tetragonal BaK8Se6 [I-42m] was studied in r2SCAN+rVV10, where its imaginary part of the interband dielectric function at 3 eV equals 0.04 and its imaginary part of the interband dielectric function at 5 eV equals 4.7.

Within r2SCAN with HSE06 band edges, interstitial Bi in Bi2Pt2O7 [Fd-3m] (in equilibrium with the phases into which the crystal would decompose) (remark: further charges may be stable) is found to have an E_f(q = +3, EF = E_VBM) of 3.40 eV and an E_f(q = +2, EF = E_VBM) of 4.74 eV.

tetragonal NiCeSi [I41md] was studied in r²SCAN, where its nickel electric field gradient (Vzz) equals 7.66 ×10²¹ V/m², its EFG asymmetry (Ni) equals 0.06, its Ni quadrupolar coupling magnitude equals 30.0 MHz, its highest Ni NQR frequency equals 15.0 MHz, its silicon electric field gradient (Vzz) equals 1.60 ×10²¹ V/m² and its EFG asymmetry (Si) equals 0.37.

NiPtAg2 [P4mm] was studied in r²SCAN, where its Ni spin moment magnitude (with SOC) equals 0.85 Bohr magnetons and its Pt spin moment magnitude (with SOC) equals 0.22 Bohr magnetons.

Within r2SCAN+rVV10, monoclinic As2SeS2 [P21/c] is found to have a calculated density of 4.00 g cm⁻³, a decomposition energy ΔEd (compound minus competing phases) of -8 meV per atom and an E_coh per atom of 3.17 eV/atom.

Within r²SCAN, Sr2Pd3As3 [Immm] is found to have an imaginary part of the interband dielectric function at 0.5 eV of 35, an imaginary part of the interband dielectric function at 0.75 eV of 28, an imaginary part of the interband dielectric function at 1 eV of 17, an imaginary part of the interband dielectric function at 1.25 eV of 15, an imaginary part of the interband dielectric function at 1.5 eV of 14 and an imaginary part of the interband dielectric function at 2 eV of 12.

monoclinic Sc6As4TeS [C2/m] (uniaxially strained by -1% along [001]) was studied in GGA-PBEsol, where its average volume per atom equals 20 Å³/atom.

PdCl3 [C2/c] was studied in r2SCAN shifted to the HSE06 gap, where its principal index of refraction at λ = 589 nm with vibration direction 28° from c equals 2.22, its b-axis refractive index at 589 nm equals 3.39 and its n (λ = 589 nm, E at 39° to a) equals 3.09.

Within r²SCAN, monoclinic Gd4N2Se3 [C2/m] is found to have a number of electrons in occupied 5d states per Gd atom of 1.6, a mean energy of the filled gadolinium 5d states measured from the valence band edge of -2.11 eV, a number of electrons in occupied 4f states per Gd atom of 7.1, a mean energy of the filled gadolinium 4f states measured from the valence band edge of -3.80 eV, a number of electrons in occupied 2p states per N atom of 4.0 and a mean energy of the filled nitrogen 2p states measured from the valence band edge of -1.33 eV.

Within HSE, orthorhombic BiYO3 [Pnma] is found to have a theoretical energy band gap of 3.9 eV. When BiYO3 (defective fluorite-type cubic, Fm-3m) is measured, the smallest direct gap is 3.6 eV (film, spectroscopic ellipsometry and optical transmission).

alpha-stannous selenide (uniaxially strained by -0.8% along [100]) was studied in DFT-LDA, where its E(ε) − E(0) equals 0.308 meV per atom and its uniaxial stress σ (positive in tension) equals -0.506 GPa.

The (110) surface of Nb3CN2 [P21] (8.8 Å film) was studied in TASK, where its theoretical energy band gap equals 0.0 eV.

orthorhombic GaLiRb2As2 [Ibam] was studied in r2SCAN+rVV10, where its elastic stiffness constant C11 equals 58.9 GPa, its elastic stiffness constant C12 equals 16.5 GPa, its elastic stiffness constant C13 equals 4.3 GPa, its elastic stiffness constant C22 equals 38.7 GPa, its elastic stiffness constant C23 equals 14.8 GPa and its elastic stiffness constant C33 equals 66.8 GPa.

Within r²SCAN, hexagonal Nb3Ba5O3F20 [P63/m] is found to have a highest phonon frequency ω_max of 919 1/cm, a maximum longitudinal phonon frequency at the Gamma point of 917 1/cm, a mean vibrational frequency of 264 1/cm, a Debye temperature ΘD based on the mean phonon frequency ⟨ω⟩ of 507 K, a width of the widest forbidden frequency range between phonon bands of 316 1/cm and a vibrational energy at 0 K of 49.1 meV per atom.

Within r²SCAN, the (10-10) trigonal Pb3Sr9N2 surface [P-3m1] is found to have an E_vac − EF of 3.0 eV.

orthorhombic NaCHN4·H2O [Pmma] was studied in r2SCAN and r2SCAN+rVV10, where its electronic part of the relative permittivity (εel) equals 2.37, its lattice contribution to the permittivity ε_latt equals 1.48, its refractive index (RI) equals 1.54, its Δn equals 0.212, its reflectance in the transparent region below the gap equals 0.045 and its electronic polarizability volume equals 7.51 Å³ per formula unit.

monoclinic B6P5As [Cm] (+3.38% shear deformation between [001] and [010]) was studied in M08-HX, where its theoretical minimum direct energy gap equals 4.255 eV.

Within r2SCAN+rVV10, EuIBr [Pnma] is found to have a number of electrons in occupied 5d states per Eu atom of 1.2, a number of electrons in occupied 4f states per Eu atom of 7.0, a mean energy of the filled europium 4f states measured from the valence band edge of -0.08 eV, a number of electrons in occupied 5p states per I atom of 5.3, a mean energy of the filled iodine 5p states measured from the valence band edge of -3.75 eV and a number of electrons in occupied 4p states per Br atom of 5.4.

Cu3NpCl8 [P-1] was studied in HSE, where its theoretical energy band gap equals 0.1 eV.

pyrochlore scandium pyrosilicate was studied in HSE, where its theoretical smallest valence-to-conduction band separation at the same k-point equals 5.75 eV and its bandgap calculated with spin–orbit coupling (SOC) equals 5.68 eV.

Within r2SCAN+rVV10, trigonal La4S2Br3 [P-3m1] is found to have a Fermi-level DOS projected onto La 5d orbitals (per eV per La atom) of 0.84, a Fermi-level DOS projected onto La 4f orbitals (per eV per La atom) of 0.21, a Fermi-level DOS projected onto S 3p orbitals (per eV per S atom) of 0.032 and a Fermi-level DOS projected onto Br 4p orbitals (per eV per Br atom) of 0.036.

Within r2SCAN+U, monoclinic AlFeY2O6 [P21/c] is found to have a one-dimensional rms displacement of Y atoms at 0 K of 0.035 Å, a one-dimensional rms displacement of Fe atoms at 0 K of 0.037 Å, a one-dimensional rms displacement of Al atoms at 0 K of 0.042 Å and a one-dimensional rms displacement of O atoms at 0 K of 0.053 Å.

Ca2MgSb2 [Cmc21] was studied in HSE06 + spin-orbit coupling, where its undoped thermopower at 600 K with ∇T along a equals -648 uV/K, its undoped thermopower at 900 K with ∇T along a equals -464 uV/K, its Seebeck coefficient along c at zero doping and T = 600 K equals 479 uV/K and its Seebeck coefficient along c at zero doping and T = 900 K equals 308 uV/K.

Within r²SCAN, orthorhombic strontium thioindate [Cmcm] is found to have an electron DOS mass mde of 0.74 m_0, a Nc at 300 K of 1.6e+19 per cm³, an energy of the next conduction band above the lowest one of 1.64 eV, a hole effective mass of 1.6 m_0, a hole DOS effective mass of 2.7 m_0 and a 300 K effective density of valence-band states NV of 1.1e+20 per cm³.

Within r²SCAN, Sc3Ir on amorphous HfO2 (remark: a learned potential made the glass; this method failed a lab check: effective work function on HfO₂) is found to have an EWF of 3.38 eV.

Within r2SCAN+rVV10, monoclinic C2H4Ba2F2O6S2 [P21/c] is found to have an elastic stiffness constant C11 of 61.4 GPa, an elastic stiffness constant C12 of 35.2 GPa, an elastic stiffness constant C13 of 36.0 GPa, an elastic stiffness constant C22 of 55.1 GPa, an elastic stiffness constant C23 of 28.7 GPa and an elastic stiffness constant C33 of 79.7 GPa.

hexagonal Pt6SrNaB2 [P6/mmm] was studied in r²SCAN, where its reflectance (λ = 450 nm) equals 58 %, its reflectance (λ = 550 nm) equals 60 %, its reflectance (λ = 633 nm) equals 63 % and its reflectance (λ = 650 nm) equals 64 %.

Within r2SCAN+rVV10 with HSE06 band edges, V_{Te} in trigonal Mg2Na14Te9 [P-3] (Wyckoff site 1a, (x, y, z) = (0, 0, 0), atomic chemical potentials minimizing the defect formation energy) (remark: further charges may be stable) is found to have an E_f(q = +2, EF = E_VBM) of -1.68 eV, an E_f(q = +1, EF = E_VBM) of -0.13 eV and an E_f(q = 0, EF = E_VBM) of 2.13 eV.

Within HSE06 + spin-orbit coupling, valence-band holes in tetragonal thorium nitride bromide [P4/nmm] is found to have a Seebeck coefficient α for a doping density of 1e+18/cm³ at 900 K of 805 uV/K, a Seebeck coefficient α for a doping density of 1e+19/cm³ at 900 K of 607 uV/K, a Seebeck coefficient α for a doping density of 1e+20/cm³ at 900 K of 408 uV/K and a Seebeck coefficient α for a doping density of 1e+21/cm³ at 900 K of 212 uV/K.

A single magnesium impurity atom in tetragonal NiCoSi4 [P4/mmm] was studied in r²SCAN, where its dilute heat of solution of Mg equals 0.60 eV, its enthalpy of solution of Mg at saturation equals 0.92 eV and its lattice volume change per dissolved magnesium atom equals 6.5 Å^3.

Within r²SCAN, tetragonal RhFeSe2 [P-4m2] is found to have a ΘCW of -1490 K.

monoclinic PdN2F3 [C2/m] was studied in r2SCAN+rVV10, where its electron band mass equals 3.30 m_0.